At the r2SCAN level, Sr2InF7 (Aem2) shows a density of 5.14 g/cm³, an energy above competing phases of 32 meV/atom and a cohesive energy of 4.89 eV/atom. At the r2SCAN level, cesium mercury bromide (CsHgBr) (#194) shows a density of 5.63 g/cm³, an energy above competing phases of 78 meV/atom and a cohesive energy of 2.10 eV/atom. At the r2SCAN level, cadmium manganese iridium oxide (CdMnIrO6) (#163) shows a density of 7.20 g/cm³ and a cohesive energy of 4.45 eV/atom. According to r2SCAN+rVV10, sodium nickel aluminum oxide (NaNi2AlO6) (#12) has a density of 3.95 g/cm³, an energy above competing phases of -13 meV/atom and a cohesive energy of 4.94 eV/atom. Experimentally, SnP (Fm-3m) has a density of 5.86 g/cm³ (NaCl type, high-pressure phase quenched to ambient, powder X-ray diffraction). At the r2SCAN level, rock salt tin monophosphide shows a density of 5.80 g/cm³, an energy above competing phases of 27 meV/atom and a states at Fermi level of 0.31 per eV per atom. At the r2SCAN level, indium hafnium oxide (In4Hf3O12) (#146) shows a density of 8.51 g/cm³ and a cohesive energy of 6.03 eV/atom. At the PBEsol level, Ca3Sb2 (calcium antimonide) (#164) shows a density of 3.775 g/cm³, a mean distance to the nearest neighbour of 3.148 Å, a lattice constant a of 5.228 Å, a lattice constant c of 6.759 Å and a mean distance from the Ca site to its first shell of neighbours of 3.348 Å. At the r2SCAN level, Cs2HgSnTe4 (I-42m) shows a density of 5.60 g/cm³ and an energy above competing phases of -10 meV/atom. According to r2SCAN+rVV10, rubidium gold chromium oxide (RbAuCrO4) (#63) has a density of 5.28 g/cm³, an energy above competing phases of 126 meV/atom and a cohesive energy of 4.34 eV/atom. According to r2SCAN, Si2P4O3F2 (C2) has a density of 2.05 g/cm³, an energy above competing phases of 27 meV/atom and a cohesive energy of 5.00 eV/atom. At the r2SCAN level, CsTlSn (P-43m) shows a density of 5.27 g/cm³, a cohesive energy of 2.00 eV/atom and a states at Fermi level of 0.499 per eV per atom. At the r2SCAN+rVV10 level, manganese rhodium telluride (Mn4Rh3Te4) (#215) shows a density of 7.79 g/cm³, an energy above competing phases of 51 meV/atom, a cohesive energy of 4.19 eV/atom and a states at Fermi level of 0.37 per eV per atom. At the r2SCAN+U level, CaMn4Au3O12 (Im-3) shows a density of 8.12 g/cm³, an energy above competing phases of 37 meV/atom and a states at Fermi level of 0.12 per eV per atom. At the r2SCAN+rVV10 level, WO2F2 (tungsten difluoride dioxide) (#63) shows a density of 6.78 g/cm³, an energy above competing phases of -19 meV/atom and a cohesive energy of 5.81 eV/atom. According to r2SCAN, lutetium scandium cobalt boride (LuScCo6B4) (#191) has a density of 8.32 g/cm³, an energy above competing phases of 8 meV/atom, a cohesive energy of 5.57 eV/atom and a states at Fermi level of 0.35 per eV per atom. As measured, Mn2SnS4 (tetragonal) has a density of 4.15 g/cm³ (calculated from X-ray cell). At the PBEsol level, manganese tin sulfide (Mn2SnS4) (#121) shows a density of 3.89 g/cm³. At the r2SCAN level, GdBeB (P63/mmc) shows a density of 6.72 g/cm³, an energy above competing phases of 168 meV/atom, a cohesive energy of 4.85 eV/atom and a states at Fermi level of 0.50 per eV per atom. According to r2SCAN, Zn2(NH2)As (#63) has a density of 4.44 g/cm³ and a cohesive energy of 2.78 eV/atom. According to optB86b-vdW, ZnIn2Se3S (#38) has a density of 4.98 g/cm³ and an energy above competing phases of 47 meV/atom. At the r2SCAN+rVV10 level, Cs2SnP2 (C2/c) shows a density of 4.09 g/cm³, an energy above competing phases of 9 meV/atom and a cohesive energy of 2.95 eV/atom. At the r2SCAN level, Tl-1201 (TlBa2CuO5) shows a density of 7.49 g/cm³, an energy above competing phases of 58 meV/atom, a cohesive energy of 4.40 eV/atom and a states at Fermi level of 0.38 per eV per atom. According to r2SCAN, vanadium molybdenum fluoride (VMoF6) (#225) has a density of 3.45 g/cm³, an energy above competing phases of 32 meV/atom and a cohesive energy of 4.86 eV/atom. At the r2SCAN+U level, KSrCo2O4 (I-4) shows a density of 4.37 g/cm³ and an energy above competing phases of 59 meV/atom. At the BEEF-vdW level, ordered Hf0.5Zr0.5Ge2 (#2) shows a density of 8.42 g/cm³ and a states at Fermi level of 0.24 per eV per atom. According to r2SCAN, silver ruthenium osmium oxide (Ag2RuOsO6) (#74) has a density of 7.70 g/cm³, a cohesive energy of 4.51 eV/atom and a states at Fermi level of 0.211 per eV per atom. At the r2SCAN level, Sc4N3S (#166) shows a density of 4.11 g/cm³, an energy above competing phases of 23 meV/atom, a cohesive energy of 6.32 eV/atom and a states at Fermi level of 0.21 per eV per atom. According to r2SCAN, hafnium tantalum oxide (Hf2Ta2O9) (#2) has a density of 10.73 g/cm³, an energy above competing phases of 15 meV/atom and a cohesive energy of 7.57 eV/atom. According to PBE, iron cobalt oxide (Fe4Co3O2) (#139) has a density of 7.39 g/cm³, an energy above competing phases of 145 meV/atom, a cohesive energy of 4.93 eV/atom and a states at Fermi level of 0.81 per eV per atom. Experiment gives NaGaO2 (β-NaFeO2 type, Pna21) a density of 3.91 g/cm³. At the PBEsol level, NaGaO2 (R-3m) shows a density of 5.03 g/cm³. As measured, Rb2O2 (Immm) has a density of 3.65 g/cm³ (273 K). According to r2SCAN, Rb2O2 (Immm) has a density of 3.81 g/cm³ and a cohesive energy of 2.92 eV/atom. In the lab, Mo3Se4 (R-3) shows a density of 6.8 g/cm³ (X-ray density from lattice parameters). At the r2SCAN level, molybdenum selenide (Mo3Se4) (#176) shows a density of 6.87 g/cm³, an energy above competing phases of 174 meV/atom, a cohesive energy of 4.33 eV/atom and a states at Fermi level of 0.38 per eV per atom. Measurements on SrSi (Cmcm) find a density of 3.47 g/cm³ (CrB type (CaSi isotype), single crystal, X-ray density) and a = 4.83, b = 11.33, c = 4.04 Å (diffraction, on the paper's own axes). According to PBEsol, SrSi (strontium monosilicide) (#63) has a density of 3.594 g/cm³, a mean distance to the nearest neighbour of 2.843 Å, a lattice constant a of 4.746 Å, a lattice constant b of 11.26 Å, a lattice constant c of 4.002 Å and a mean distance from the Sr site to its 15 nearest neighbours of 3.611 Å.